Calculated properties

We ran DFT (r2SCAN) on HfKON (Pca2₁) and found that its field gradient Vzz (K) is -1.58 ×10²¹ V/m², its field gradient's asymmetry (K) is 0.54, its quadrupole coupling size (K) is 2.30 MHz, its highest NQR line (K) is 1.20 MHz, its field gradient Vzz (Hf) is -13.2 ×10²¹ V/m² and its field gradient's asymmetry (Hf) is 0.70.
When AuSbO₄ (Cc) is calculated with DFT (r2SCAN), the mean phonon frequency (Au) is 158 cm-1, the mean phonon frequency (Sb) is 222 cm-1 and the mean phonon frequency (O) is 453 cm-1.
We ran DFT (PBEsol) on the (112̄0) surface of Cu₂AgSr (R3m) (4.3-Å-thick slab) and found that its theoretical band gap is 0.00 eV.
We ran hybrid DFT (HSE06) on the V_Hf–Liᵢ pair in monoclinic hafnium oxide (remark: the atom fills the vacancy; v_Hf(-4) may not be converged; some electrons of Li_i(-1) may be the host's own) and found that its binding energy (positive if they attract) (Fermi level at the conduction band's bottom) is 3.37 eV.
When InSiTe3 (P-31m) is calculated with DFT (r2SCAN) (remark: doubtful: it includes the strain energy of another functional's geometry), the formation energy is -0.30 eV per atom.
We ran r2SCAN+rVV10 with HSE06 band edges on Br_Te in TiGeTe₆ (C2/m) (most favourable growth environment for this defect, position 4i, (x, y, z) = (0.35, 0, 0.98)) (remark: further charges may be stable) and found that its formation energy with Fermi level in mid gap is 0.59 eV.
When WNbCa₂N₅ (Cmc2₁) (at T = 300 K) is calculated with DFT (r2SCAN), the frequency below which heat is carried (50%) is 72 cm-1 and the frequency below which heat is carried (90%) is 202 cm-1.
We ran r2SCAN+rVV10 on Cs3US4 (Cmmm) and found that its nearest neighbours (U–S) is 2.50 Å and its nearest neighbours (Cs–S) is 3.32 Å.
We ran hybrid DFT (HSE06) on NiAg₂F₆ (P4₂/mnm) and found that its theoretical least direct gap is 1.64 eV.
When Cs2SnTe4 (Pnma) is calculated with Boltzmann equation in r2SCAN+rVV10, the share of the lattice thermal conductivity that is tunnelling between modes at 300 K by the Boltzmann equation in r2SCAN is 26.00 %, the ratio of the best direction's lattice thermal conductivity to the worst's at 300 K by the Boltzmann equation in r2SCAN is 1.56, the lattice thermal conductivity in its worst direction at 300 K by the Boltzmann equation in r2SCAN is 0.30 W/(m K), the mean width of the phonons, as a share of their frequency, at 300 K by the Boltzmann equation in r2SCAN is 3.40 % and the mean lattice thermal conductivity in r2SCAN with dispersion forces at 300 K is 0.39 W/(m K).
When ordered Mg₀.₅Cd₀.₅Te (I4̄2d) is calculated with r2SCAN and r2SCAN+rVV10, the largest Pockels coefficient is 4.26 pm/V, the largest n3r is 62.8 pm/V and the largest n3r over the permittivity along the field is 7.27 pm/V.
We ran r2SCAN+U on Er2Cu(SO4)2(TeO3)2 (P-1) and found that its bulk modulus is 61 GPa.
We ran Boltzmann transport at a constant relaxation time (r2SCAN's bands fitted to HSE06's, with spin-orbit coupling) on CaGeTe₂ (R3̄m) and found that its conductivity mass with 10²¹ holes per cm³ at 600 K is 0.96 mₑ, its Seebeck coefficient with 10²¹ holes per cm³ at 600 K from the bands alone is 92 μV/K, its ratio of the best axis's peak power factor with electrons at 600 K to the worst axis's at that doping is 1.4, its ratio of the best axis's peak power factor with holes at 600 K to the worst axis's at that doping is 2.5, its complexity factor with 10²¹ electrons per cm³ at 600 K is 7.2 and its complexity factor with 10²¹ holes per cm³ at 600 K is 2.2.
When Ga on Ca's site in Ca3Ga2P4 (C2/c) (site 4e at 0 0.1 0.25) is calculated with r2SCAN with HSE06 band edges (remark: further charges may be stable), the zero phonon line (electron capture at charge 0) is 1.06 eV, the relaxation energy (electron capture at charge 0) is 0.33 eV, the mean phonon energy (electron capture at charge 0) is 25 meV, the lower bound on the Huang Rhys factor (electron capture at charge 0) is 13.1, the classical barrier to nonradiative capture (electron capture at charge 0) is 0.40 eV and the emission peak if radiative (electron capture at charge 0) is 0.73 eV.
We ran PET-MAD-S 1.6 (machine-learned potential) on ordered InAs₀.₂Sb₀.₈ (R3m) and found that its volume is 33.6 Å³ per atom.
We ran HISS on Zn₂MgO₃ (P3m1) and found that its theoretical band gap is 3.86 eV. As measured, Zn2MgO3 (alloy, P63mc) has a band gap of 3.99 eV (film, optical transmission).
We ran DFT-LDA on the (110) surface of PdTa (P4/mmm) (5.9-Å-thick slab) and found that its work function is 4.64 eV.
We ran DFT (r2SCAN) on roquesite (copper indium sulfide) and found that its band edge's slope at 300 K (valence edge at a fixed lattice) is -0.03 meV/K, its band edge's zero point shift (valence edge at a fixed lattice) is 14 meV and its band edge's shift at 300 K (valence edge at a fixed lattice) is 4 meV.
We ran DFT (r2SCAN) on Tl2HgSiSe4 (I-42m) and found that its lattice constant a is 8.081 Å and its lattice constant c is 6.791 Å. Measurements on it find a = 8.003, c = 6.688 Å.
When Ag₃Mn₃O₄ (R3̄m) is calculated with PBEsol+DMFT (remark: not the ground state), the theoretical band gap is 0.00 eV.
When SnIrSc (P6₃/mmc) is calculated with DFT (r2SCAN), the field gradient Vzz (Sc) is 0.30 ×10²¹ V/m², the field gradient's asymmetry (Sc) is 0.00, the quadrupole coupling size (Sc) is 1.60 MHz, the highest NQR line (Sc) is 0.343 MHz, the field gradient Vzz (Sn) is 29.0 ×10²¹ V/m² and the field gradient's asymmetry (Sn) is 0.00.
When the Se_Si–Hᵢ pair in diamond cubic silicon (Fd3̄m) is calculated with DFT (r2SCAN), the binding energy (positive if they attract) (Se_Si(0) + H_i(+1) → Se_Si–H_i(+1)) is 1.71 eV and the binding energy (positive if they attract) (Se_Si(+1) + H_i(-1) → Se_Si–H_i(0)) is 1.49 eV.
We ran r2SCAN+U on CrBO3 (R-3c) and found that its highest phonon frequency is 1367 cm-1, its highest longitudinal phonon frequency at gamma is 1360 cm-1, its mean phonon frequency is 578 cm-1, its Debye temperature of the mean phonon frequency is 1109 K, its widest phonon gap is 273 cm-1 and its zero point energy is 107.5 meV/atom.
When IrFe₃La₂Ge₄ (P4̄m2) is calculated with DFT (r2SCAN), the states at the Fermi level per eV per atom of its element (La 5d) is 0.34, the states at the Fermi level per eV per atom of its element (La 4f) is 0.052, the states at the Fermi level per eV per atom of its element (Fe 3d) is 0.65, the states at the Fermi level per eV per atom of its element (Ir 5d) is 0.40, the states at the Fermi level per eV per atom of its element (Ge 4s) is 0.023 and the states at the Fermi level per eV per atom of its element (Ge 4p) is 0.11.
When Bi₂Sr₄N (I4/mmm) is calculated with r2SCAN+rVV10, the elastic constant (C11) is 74.3 GPa, the elastic constant (C12) is 21.5 GPa, the elastic constant (C13) is 24.2 GPa, the elastic constant (C33) is 76.1 GPa, the elastic constant (C44) is 14.3 GPa and the elastic constant (C66) is 29.2 GPa.
We ran r2SCAN+rVV10 on GaCd₂AgSe₂S₂ (Cm) and found that its vibrational free energy (50 K) is 27 meV/atom, its vibrational free energy (100 K) is 20 meV/atom, its vibrational free energy (200 K) is -5 meV/atom, its vibrational free energy (298 K) is -41 meV/atom, its vibrational free energy (600 K) is -195 meV/atom and its vibrational free energy (1000 K) is -459 meV/atom.
When the (100) surface of Zn₅PdY₆ (Immm) (top layer Zn5PdY6, then Zn5PdY6) is calculated with DFT (r2SCAN), the surface energy is 1.16 J/m².
When Mg2AgSn2 (Cmmm) is calculated with DFT (r2SCAN), the field gradient Vzz (Mg) is -0.20 ×10²¹ V/m², the field gradient's asymmetry (Mg) is 0.94, the quadrupole coupling size (Mg) is 0.950 MHz, the highest NQR line (Mg) is 0.254 MHz, the field gradient Vzz (Ag) is 1.68 ×10²¹ V/m² and the field gradient's asymmetry (Ag) is 0.74.
When interstitial H in Ta3Ru (P4/mmm) is calculated with DFT (r2SCAN), the binding energy of one added H atom is -0.10 eV, the volume that one added H atom takes up is 3.3 Å³ and the change of the cell's net moment with one H atom added is 0.00 μB.
When Zn₂Pt₈Ta (C2/m) is calculated with DFT (r2SCAN), the mean Bader basin volume (Ta) is 11.5 Å³, the mean Bader basin volume (Pt) is 16.8 Å³ and the mean Bader basin volume (Zn) is 10.3 Å³.
We ran r2SCAN with HSE06 band edges on Oᵢ in α-silicon nitride and found that its transition level above valence band (+1/0) is 1.00 eV, its transition level below conduction band (+1/0) is 5.14 eV, its transition level above valence band (0/-2) is 2.65 eV and its transition level below conduction band (0/-2) is 3.49 eV.
We ran DFT (r2SCAN) on Hf4Ga3Si5 (Cm) and found that its lowest optical phonon at the zone centre (negative if imaginary) is 88.09 cm⁻¹.